Calculated properties

Compound & Symmetry & System & Functional & Calculated bandgap [eV] & lab value \\
\hline
NbSBr & I-4m2 & - & HSE06 hybrid DFT & 0.7 & - \\
cesium germanium tribromide & Cmc2_1 & - & r2SCAN meta-GGA & 3.7 & - \\
AgInI4 & P2/m & isolated sheet, 3L & HSE06@PBE & 1.4 & - \\
Al2Si2O5(OH)4 & P1 & - & HSE06 hybrid DFT & 7.1 & - \\
Rb4(N3)3I & P4/mbm & - & r2SCAN+rVV10 & 4.7 & - \\
LuZnAsO & R-3m & - & HSE06 hybrid DFT & 1.1 & - \\
NaBaSb & P63/mmc & - & HSE06 hybrid DFT & 0.8 & - \\
CsSc(SH)4 & I-4 & - & QSGW & 6.6 & - \\
RaSi7P10 & P1 & spin polarisation off & r2SCAN meta-GGA & 1.1 & - \\
CsWF6 & R-3 & - & HSE06+D3 & 2.2 & - \\
HfVO4 & Pc & (001)-layered antiferromagnetic order & r2SCAN meta-GGA & 0.6 & - \\
cadmium germanium nitride & R-3m & fixed ZnGeN2 cell & PBE+D3(BJ) & 1.3 & - \\
lead hexachloroplatinate & R-3m & - & r2SCAN+rVV10 & 1.6 & - \\
NaH3S2 & C2/m & - & HSE06 hybrid DFT & 4.5 & - \\
RbTa(BO3)2 & R-3 & - & DD-r2SCANH with spin-orbit coupling & 6.3 & - \\
ordered Sc0.5Al0.5N & P4/mmm & +0.8% biaxial strain parallel to (110) & HSE03 & 1.6 & - \\
sulvanite-type Cu3VTe4 & P-43m & - & r2SCAN meta-GGA & 0.8 & - \\
Ga3SbP2 & Cc & - & HSE06 hybrid DFT & 1.7 & Ga3SbP2 (alloy, F-43m): band gap = 1.65 eV (film) \\
Hf2TaWN2 & P4mm & - & DFT (PBEsol) & 0.0 & - \\
Rb3Ta2AsS11 & Cc & - & DD-r2SCANH with spin-orbit coupling & 3.3 & optical gap = 2.21 eV (powder, electronic absorption spectroscopy) \\
Na2Sb2TeSe3 & Pm & -1% biaxial strain parallel to (001) & HSE06@PBE & 1.2 & - \\
IrPb2 & I4/mcm & - & r2SCAN meta-GGA & 0.0 & - \\
BiHgO2Cl & Pnma & - & HSE06 hybrid DFT & 2.5 & - \\
HgZnSe2 & I-42d & - & HSE06 hybrid DFT & 1.0 & - \\